DFT results

| formula | space group | system | method | remark | result | measured |
|---|---|---|---|---|---|---|
| Cr4SiS8 | F-43m | - | r²SCAN, at 300 K with vibrations | - | phonon-corrected volume V at room temperature from the r2SCAN meta-GGA 18.25 Å3/atom | - |
| PbLa2S4 | I-42d | - | r²SCAN shifted to the HSE06 gap | - | refractive index in the long-wavelength limit 2.82; high-frequency dielectric constant ε∞ 7.94; n(589 nm) 3.06; birefringence in the long-wavelength limit 0.041; 589 nm birefringence 0.065; Abbe value 9.5 | - |
| CsDyCdSe₃ | Cmcm, orthorhombic | - | HSE06 | - | lattice parameter a 4.284 Å; cell parameter along the b axis 16.216 Å; unit-cell parameter c 11.159 Å | a = 4.242, b = 15.827, c = 11.083 Å (153 K, diffraction, on the paper's own axes) |
| Nb₈Tc | I4/mmm, tetragonal | - | r²SCAN | - | net spin moment 0.00 μ_B/atom | - |
| Sr₂HfGeO₆ (1 0 0) surface | P4/mmm, tetragonal | Sr₂O₂ termination above HfGeO₄, from the bulk band edges | HSE06 | - | E_vac − E_CBM 1.06 eV | - |
| MgCd₃S₂Se₂ | R3m, rhombohedral | under an applied pressure of 6 GPa | HSE06 | - | theoretical direct band gap 1.979 eV | - |
| BaCaMnTe3 | Cmcm | - | r²SCAN+rVV10 | - | ρ 5.11 g/cc | - |
| Ca₂RhPt₃ | R-3m, rhombohedral | applied [1-100]–[0001] shear of +6.75% | r²SCAN | without LO-TO splitting | highest Γ-point phonon frequency 249 cm-1 | - |
| KTl(BH4)2 | R-3m | - | r²SCAN | - | occupation n_2p per B atom 2.8; mean energy of the filled boron 2p states measured from the valence band edge -1.48 eV; occupation n_1s per H atom 1.0; mean energy of the filled hydrogen 1s states measured from the valence band edge -2.72 eV | - |
| NaLaLi₂Cl₆ | R3, rhombohedral | - | r²SCAN+rVV10 | - | heat of formation -2.37 eV atom⁻¹ | - |
| Cu₂GaZn₃ | P-4m2, tetragonal | keeping the Cu₂GaAl₃ lattice | WC | - | density of states within about 0.2 eV of the Fermi energy 0.330 states/eV per atom | - |
| Na₂LiSbS₄ | I-4, tetragonal | keeping the Na₂LiSbSe₄ lattice | r²SCAN | doubtful: it relaxed to a cell whose proportions differ from the given one's by over 8% | reciprocal of the direction-averaged inverse hole effective mass 2.078 m_0 | - |
| In₂TiO₃ | Pnma, orthorhombic | - | HSE06 | - | theoretical Eg 1.61 eV | - |
| Ru₉Ir₅ | P3m1, trigonal | Co incorporated on the Ru sublattice (site 4 of 9), 11.1% Co doping | HSE06 | - | density of states within about 0.4 eV of the Fermi energy 0.672 states/eV per atom; DOS spin polarization near EF -2.66 %; largest local magnetic moment (spin contribution) 2.345 Bohr magnetons | - |
| MAX-phase V₂GaC(0001)/hexagonal Hf(0001) | - | - | r²SCAN+rVV10 | - | work of separation W_sep 4.73 J/m²; shortest distance across the interface 2.59 Å; contact potential difference Φ(V₂GaC) − Φ(Hf) 0.376 eV | - |
| Ni₂B in contact with AlGaN₂(0001) | - | - | r²SCAN with HSE06 band edges | this method failed its lab check | ΦBn 2.18 eV; ΦBp 2.00 eV | - |
| Cd₆TiO₈ | Fm-3m, cubic | under an applied pressure of 2 GPa | GGA-PBEsol | - | V/N 13.2 Å3/atom | - |
| Ba2SrCu3O6 | P4/mmm | - | r²SCAN | - | heat of formation -1.86 eV atom⁻¹ | - |
| Sc₄Pt₅Zn | P4/mmm, tetragonal | - | r²SCAN | - | reflection dip wavelength λ_dip 420 nm; reflectivity at the bottom of the spectral dip 26 % | - |
| MnNbN | P4/nmm, tetragonal | double counting: following, bands: pbesol, kelvin: 600 | PBEsol+DMFT at 600 K, paramagnetic | - | theoretical paramagnetic-phase band gap from dynamical mean-field theory 0.0 eV; DFT+DMFT mass enhancement factor 3.90; γ_DMFT per f.u. 44.4 mJ/(mol K²); DMFT long-time local moment along one axis in the paramagnetic state, maximum over sites 1.70 Bohr magnetons; largest instantaneous local magnetic moment along one axis from DMFT 2.57 Bohr magnetons | - |
| Cs2Ca2BiAs | P4mm | - | r²SCAN+rVV10 shifted to the HSE06 gap | - | refractive index in the long-wavelength limit 2.53; high-frequency dielectric constant ε∞ 6.38; n(589 nm) 3.08; birefringence in the long-wavelength limit 0.021; 589 nm birefringence 0.026; direct optical absorption onset E_onset at 1 μm⁻¹ 1.99 eV | - |
| CuSn2Sb3 | Cm | - | r²SCAN+rVV10 | - | ρ 6.70 g/cc; signed distance to the hull of all other phases (positive above) 93 meV atom⁻¹; atomization energy per atom 3.16 eV atom⁻¹; electronic density of states at the Fermi level N(EF) 0.38 per eV per atom | - |
| Si₀.₆₇La₀.₁₉Al₀.₁₄O₁.₁₂N₀.₄₈ glass | - | - | r²SCAN+rVV10 | a learned potential made the glass | κ_min (Cahill-Pohl, 300 K) 1.1 W m⁻¹ K⁻¹; κ_min (Cahill-Pohl, high-T limit) 1.4 W m⁻¹ K⁻¹; longitudinal speed of sound 6.46 km/s; transverse sound velocity 3.54 km/s | - |
| Tl₃UCl₆ | P2₁/c, monoclinic | - | r²SCAN+U | - | net spin moment 0.30 μ_B/atom | - |
| Hg₂ZnF₈ | P-1, triclinic | - | r²SCAN+rVV10 | - | hole DOS mass mdh 7.6 m_0; Nv at room temperature 5.2e+20 cm⁻³; ΔE to next VB (same spin) 0.11 eV | - |
| HoB6O9(OH)3 | R3c | - | r²SCAN | 4f levels left out | E_hull 0.0 meV atom⁻¹; ρ 3.39 g/cc | - |
| Cs₂CrO₄ | Pnma, orthorhombic | - | r²SCAN+SOC | - | VB spin splitting 0.00 meV; coefficient α of the SOC-induced valence-band spin splitting 0.00 eV Å; spin splitting of the conduction band 0.00 meV; spin-splitting coefficient αCB 0.00 eV Å | - |
| Sr₂Ir | Fm-3m, cubic | - | GGA-PBEsol | - | B0 42 GPa | - |
| Rb₆Si₁₀O₂₃ | P-62m, hexagonal | - | r²SCAN | - | dNN(Si–O) 1.56 Å; dNN(Rb–O) 2.96 Å | - |
| FeRh₃ | I4/mmm, tetragonal | - | r²SCAN | - | V/N 13.5 Å3/atom | - |
| BaZn₂ | C2/c, monoclinic | - | r²SCAN | - | reflection dip wavelength λ_dip 740 nm; reflectivity at the bottom of the spectral dip 50 % | - |
| Cs4PoSe | P4/mmm | - | r²SCAN+rVV10 | - | Vzz at the Cs nucleus 2.92 ×10²¹ V/m²; (Vxx − Vyy)/Vzz at the Cs site 0.62; absolute value of the nuclear quadrupole coupling constant of cesium 0.242 MHz; highest NQR transition frequency for Cs 0.050 MHz; Vzz at the Po nucleus 4.08 ×10²¹ V/m²; (Vxx − Vyy)/Vzz at the Po site 0.00 | - |